- ScAl<sub>2</sub>N<sub>3</sub> [I-4m2, No. 119]: PBE computed minimum direct energy gap 2.454 eV
- Ca<sub>4</sub>In<sub>3</sub>Si [Im-3m, No. 229]: r²SCAN integrated solar absorptance A<sub>sol</sub> of an optically flat surface 32 %, negative of the ratio of the real to the imaginary part of the permittivity at 532 nm 0.63, R at 532 nm 57 %, T<sub>vis</sub> (daylight, 10 nm thick film) 39 %, reflectivity difference ΔR between polarisations at λ = 532 nm 0 points
- CaCN<sub>2</sub> [R-3m, No. 166]: PBEsol stiffness matrix element C33 212.6 GPa, stiffness matrix element C44 6.67 GPa, Voigt-Reuss-Hill Poisson ratio ν<sub>VRH</sub> 0.380
- MoClF2 [P42/mnm]: r2SCAN+U maximum altermagnetic splitting ΔE<sub>max</sub> 0.29 eV, mean altermagnetic spin-splitting energy ⟨ΔE⟩ 0.056 eV, energy gain of the most stable altermagnetic configuration over the lowest non-altermagnetic one 4.8 meV per magnetic atom
- Li<sub>2</sub>TbGa [Fm-3m, No. 225], temperature: 300, doping: 20: scattering in proportion to the density of states in r2SCAN with spin-orbit coupling n-type Seebeck coefficient S (n = 10²⁰ cm⁻³, T = 300 K, scattering rate ∝ DOS) -23 uV/K, Seebeck coefficient at 300 K and a hole concentration of 10²⁰ cm⁻³ (scattering rate proportional to the DOS) -12 uV/K
- BaFeF6 [C2/m]: r2SCAN+U (remark: the magnetic order is undecided) maximum local moment m<sub>max</sub> 3.29 μ_B, μ_0M_s 0.42 T, FM stabilisation energy against the most favourable competing order 0.0 meV per magnetic atom
- TlCu<sub>2</sub>O<sub>4</sub> [C2/c, No. 15]: r²SCAN E<sub>f</sub> -0.74 eV/atom
- ThZr2GeO8 [I-42m]: r2SCAN with independent particles and HSE06's gap, at 589 nm RI at 589 nm 2.08
- CrCl2 [Pnnm]: r2SCAN+U maximum local moment m<sub>max</sub> 3.44 μ_B, μ_0M_s 0.00 T, FM stabilisation energy against the most favourable competing order -2.6 meV per magnetic atom [experiment: ordered moment = 3.68 μB (for Cr, 4.2 K)]
- PbZr(BO<sub>3</sub>)<sub>2</sub> [R-3, No. 148]: r²SCAN bulk modulus B<sub>0</sub> 114 GPa
- Nb<sub>3</sub>WO<sub>8</sub> [Cmmm, No. 65], (100) biaxial strain, ε = +0.75%: r²SCAN computed energy band gap 0.00 eV
- BiOBr [C2/m, No. 12]: PBE density 7.02 g/cm³, energy relative to the most stable decomposition products 67 meV per atom, cohesive energy of the solid 3.40 eV/atom [experiment: BiOBr (tetragonal, P4/nmm): density = 8.082 g/cm³ (288 K)]
- Tl<sub>4</sub>BaSBr<sub>4</sub> [I4/mmm, No. 139]: r²SCAN magnetic moment 0.00 μB/atom
- Li<sub>5</sub>Zr<sub>2</sub> [R-3m, No. 166]: PBEsol min. optical phonon freq. at Γ (imag. as negative) 86.54 cm⁻¹, phonon-limited in-plane resistivity ρ<sub>ab</sub> at 300 K 80.25 μΩ-cm, phonon-limited electrical resistivity ρ<sub>c</sub> at 300 K 75.02 μΩ-cm, electron-phonon coupling constant λ 0.701, electron mean free path at 300 K 2.345 nm
- FeSc<sub>4</sub>Al<sub>3</sub>O<sub>12</sub> [P-6m2, No. 187]: HSE06 density 4.00 g/cm³
- cubic CsPbCl3 [Pm-3m]: r2SCAN+rVV10 density 4.16 g/cm³, energy relative to the most stable decomposition products 27 meV per atom, cohesive energy of the solid 3.37 eV/atom [experiment: density = 4.168 g/cm³ (cubic perovskite, 323 K, X-ray)]
- dicesium cerium hexachloride [Fm-3m, No. 225]: r2SCAN+rVV10 mean atomic volume 32.2 Å³ per atom [experiment: Cs2CeCl6 (P-3m1): volume = 32.48 Å³/atom (diffraction)]
- Ta<sub>4</sub>Re<sub>3</sub>Si [I4/mcm, No. 140]: r²SCAN E<sub>f</sub> -0.29 eV/atom
- Ti<sub>2</sub>CO [R-3m, No. 166]: AM05 mean atomic volume 9.8 Å³ per atom
- Ca<sub>3</sub>Ga<sub>5</sub> [Cmcm, No. 63]: r²SCAN mean atomic volume 22.1 Å³ per atom
- MoBeSi [P4/nmm, No. 129]: r²SCAN density 5.68 g/cm³, cohesive energy of the solid 4.52 eV/atom, electronic DOS g(E<sub>F</sub>) 0.595 per eV per atom
- monoclinic InSe [C2/m], sheet, 1 layer: PBE+D3(BJ) cleavage energy E<sub>cl</sub> 0.46 J/m²
- PbLaO<sub>2</sub>Br [Cmcm, No. 63]: r²SCAN magnetic moment 0.00 μB/atom
- zinc-blende AgI: r2SCAN+rVV10 electron effective mass for density of states calculations 0.20 mₑ, effective electron mass m<sub>n</sub>* in the direction of lowest mass 0.21 mₑ, effective electron mass m<sub>n</sub>* in the direction of largest mass 0.21 mₑ, CB to CB+1 separation ΔE at the CBM k-point 4.53 eV, hole density-of-states effective mass 2.12 mₑ, effective hole mass m<sub>h</sub>* along the direction of smallest mass 0.81 mₑ [experiment: AgI (phase not stated): electron mass = 0.53 m_e (weighted average over directions)]
- B2 CoAl [Pm-3m]: PBEsol stiffness matrix element C44 154.4 GPa, Voigt-Reuss-Hill Poisson ratio ν<sub>VRH</sub> 0.246, polycrystalline longitudinal elastic wave velocity v<sub>l</sub> 7.469 km/s, polycrystalline shear wave velocity 4.337 km/s, Debye characteristic temperature from elastic data 639.7 K [experiment: Debye temperature = 630 K (calorimetric, adiabatic low-temperature calorimetry)]
- boron-doped diamond (C) with [B] = 10^19.7 cm⁻³ grown at 1300 °C: VASP (PBEsol with hybrid band edges) log10 hole carrier concentration (cm-3) 17.65, log10 of the solid solubility limit in atoms/cm³ 18.87, thermodynamic supersaturation 0.433 eV
- LiMn<sub>4</sub>Al<sub>8</sub> [I4/mmm, No. 139]: r²SCAN maximum local moment m<sub>max</sub> 2.77 μ_B, μ_0M_s 0.62 T, absolute spin polarisation at the Fermi level 50 %, FM stabilisation energy against the most favourable competing order 32 meV per magnetic atom
- Cs2TlSrBr5 [P21]: r²SCAN computed energy band gap 4.16 eV
- KAgNpS<sub>3</sub> [Cmcm, No. 63]: r²SCAN maximum local moment m<sub>max</sub> 3.00 μ_B, μ_0M_s 0.23 T, FM stabilisation energy against the most favourable competing order 0.0 meV per magnetic atom
- Li<sub>3</sub>Au<sub>4</sub>Sn [Im-3m, No. 229]: PBEsol computed energy band gap 0.00 eV
- NiFeF<sub>6</sub> [P-1, No. 2]: r2SCAN+U (remark: the magnetic order is undecided) maximum local moment m<sub>max</sub> 4.06 μ_B, μ_0M_s 0.13 T, absolute spin polarisation at the Fermi level 100 %, FM stabilisation energy against the most favourable competing order -25.7 meV per magnetic atom
- KSb<sub>2</sub> [Fd-3m, No. 227]: r²SCAN density 4.91 g/cm³, energy relative to the most stable decomposition products 80 meV per atom, cohesive energy of the solid 2.30 eV/atom, electronic DOS g(E<sub>F</sub>) 0.38 per eV per atom